DFT results

Calculations on the point defect Va$_{\mathrm{Cr}}$ in (benzene)tricarbonylchromium in P2$_1$/m with r2SCAN+rVV10 with HSE06 band edges yield a zero phonon line (electron capture at charge 0) of 2.62 eV, a relaxation energy (electron capture at charge 0) of 1.51 eV, a mean phonon energy (electron capture at charge 0) of 86 meV, a classical barrier to nonradiative capture (electron capture at charge 0) of 0.20 eV, an emission peak if radiative (electron capture at charge 0) of 1.11 eV and an emission width at 300 K (electron capture at charge 0) of 0.88 eV. Calculations on VSbSe$_4$O$_{12}$ in P2$_1$/c with r²SCAN yield an electron mass (along b) of 6.5 m_e, an electron mass (at 5° from c) of 7.1 m_e and an electron mass (at 5° from the normal to the bc plane) of 8.7 m_e. Calculations on Zn2In2O5 in P63/mmc with r²SCAN yield an electrons per atom (filled shells, O 2p) of 5.1 and a band centre from the valence band top (filled shells, O 2p) of -2.29 eV. In experiments on TeI (C2/m), the volume is 37.97 Å³/atom (diffraction). With rev-vdW-DF2, we obtain for β-TeI in C2/m a volume of 38.4 Å³ per atom. With r2SCAN shifted to the HSE06 gap, we obtain for PdZnHgF$_6$ in P$\bar{3}$1c a refractive index at long wavelengths of 1.68, an electronic permittivity of 2.84, a refractive index at 589 nm of 1.72, a birefringence at long wavelengths of 0.036, a birefringence at 589 nm of 0.037 and a Abbe number of 26. Calculations on Ti$_2$O$_9$P$_2$ in P$\bar{1}$ with r²SCAN yield a nearest neighbours (P–O) of 1.51 Å and a nearest neighbours (Ti–O) of 1.71 Å. Calculations on GdRhCl6 in C2 with r2SCAN+rVV10 yield a magnetisation of 0.40 T. Calculations on AgCaBaNaBr$_6$ in R3 with GGA-PBEsol yield a mean electronic relative permittivity of 3.496, a long-wavelength refractive index (mean over directions) of 1.870 and a birefringence (extraordinary less ordinary index) of -0.002.